Simulation summary

As measured, NdPt (Cmcm) has a volume of 23.51 Å³/atom (diffraction). Within DFT (r2SCAN), orthorhombic NdPt (#62) is found to have a volume of 24.1 Å³/atom.

rhombohedral BiLiMg (#166) was studied in DFT (PBEsol), where its volume equals 25.7 Å³/atom.

Within DFT (PBEsol), orthorhombic osmium monoboride (OsB) (#71) is found to have a volume of 10.4 Å³/atom.

monoclinic NbO7Sn2Ta (#8) (+1% [001] uniaxial strain) was studied in PET-MAD-S 1.6 (machine-learned potential), where its volume equals 14.2 Å³/atom.

CoNi3Se4 (P-43m) (-1% biaxial strain in the (110) plane) was studied in MACE-MPA-0 (machine-learned potential), where its volume equals 18.6 Å³/atom.

Within r2SCAN+rVV10, tetragonal Bi3La4Ni4Sb5 (#115) is found to have a volume of 24.9 Å³/atom.

Within r2SCAN+rVV10, monoclinic C9H12O3S (#4) is found to have a volume of 9.2 Å³/atom.

When InBi (P4/nmm) is measured, the volume is 29.88 Å³/atom (diffraction). Within PET-OMat-S (machine-learned potential), zinc blende indium bismuthide is found to have a volume of 40.4 Å³/atom.

Within DFT (r2SCAN), monoclinic Au8Bi2Sb (#12) is found to have a volume of 21.3 Å³/atom.

tetragonal As2NbNi7 (#139) was studied in DFT (r2SCAN), where its volume equals 12.8 Å³/atom.

Within hybrid DFT (HSE06), cubic GaMnNi2 (#225) (remark: doubtful) is found to have a volume of 12.6 Å³/atom.

tetragonal HfO10Ta2W (#99) was studied in CHGNet 0.3.0 (machine-learned potential), where its volume equals 14.8 Å³/atom.

La4CoBiSb (Amm2) was studied in hybrid DFT (HSE06), where its volume equals 30.1 Å³/atom.

Within DFT-LDA, monoclinic In3S2Se2 (#12) is found to have a volume of 22.9 Å³/atom.

triclinic CrO6SrTi (#2) was studied in DFT (r2SCAN), where its volume equals 13.2 Å³/atom.

Within DFT (PBEsol), CsSrP (P4/nmm) is found to have a volume of 37.5 Å³/atom.

Within DFT (r2SCAN), tetragonal Ba2NRuZn (#123) is found to have a volume of 25.2 Å³/atom.

In the lab, unstrained NiS2 (Pa-3) shows a volume of 15.33 Å³/atom (diffraction). hexagonal nickel disulfide (NiS2) (#186) (-3.6% [11-20] uniaxial strain) was studied in rVV10, where its volume equals 16.6 Å³/atom.

Within r2SCAN+rVV10, orthorhombic Ba2HgSe3 (#62) is found to have a volume of 31.1 Å³/atom.

tetragonal CuIn2SbSe2 (#119) was studied in hybrid DFT (HSE06), where its volume equals 28.1 Å³/atom.

tetragonal Cu2NiTaTi (#129) (under biaxial strain of -3.6% in the (110) plane) was studied in DFT (r2SCAN), where its volume equals 13.1 Å³/atom.

Within DFT (r2SCAN), tetragonal CRhRu2Sc (#123) is found to have a volume of 13.3 Å³/atom.

orthorhombic Al4GeS10Zr (#38) was studied in DFT (PBEsol), where its volume equals 20.5 Å³/atom.

tetragonal Co2Ga3Ni (#123) was studied in DFT (PBEsol), where its volume equals 11.6 Å³/atom.

Within DFT (r2SCAN), K3NaPu2O6 (C2/c) is found to have a volume of 16.4 Å³/atom.

tetragonal AmCm(PO4)2 (#119) was studied in DFT (r2SCAN), where its volume equals 13.0 Å³/atom.

rhombohedral Br8In3K3Mg (#166) was studied in r2SCAN+rVV10, where its volume equals 36.3 Å³/atom.

Within MEAM (force field), MnNi2Co3 (C2/m) is found to have a volume of 11.2 Å³/atom.

Hf3Ti3CoSeS (P-6) (-0.8% biaxial strain in the (0001) plane) was studied in DFT (r2SCAN), where its volume equals 16.2 Å³/atom.

Within DFT (r2SCAN), La4Rh2Au (I-42d) is found to have a volume of 27.2 Å³/atom.

orthorhombic NiPd (#63) (spin polarization neglected) was studied in DFT (r2SCAN), where its volume equals 12.9 Å³/atom.

monoclinic O12P4V (#15) was studied in r2SCAN+U, where its volume equals 12.2 Å³/atom.